* RuAgCu₂ (#156): r²SCAN single-crystal elastic constant C13 101.8 GPa, single-crystal elastic constant C33 261.8 GPa, single-crystal elastic constant C44 41.43 GPa, direction-averaged Drude plasma frequency 6.306 eV, intraband plasma frequency ωp (E ∥ ab) 6.849 eV, ωp ∥ c 5.049 eV
* rocksalt SrTe (#225), biaxially strained by -1.6% in the (001) plane: HSE06@PBE calculated direct gap Eg,dir 3.125 eV [experiment: unstrained SrTe (Fm-3m): smallest direct gap 3.6 eV (optical spectroscopy)]
* CaMnZnP₂ (#156): r2SCAN, averaged at 300 K direction-averaged hole mass 0.47 m0
* YAu₃ (#59): r2SCAN, from the optical spectrum Drude plasma frequency 4.73 eV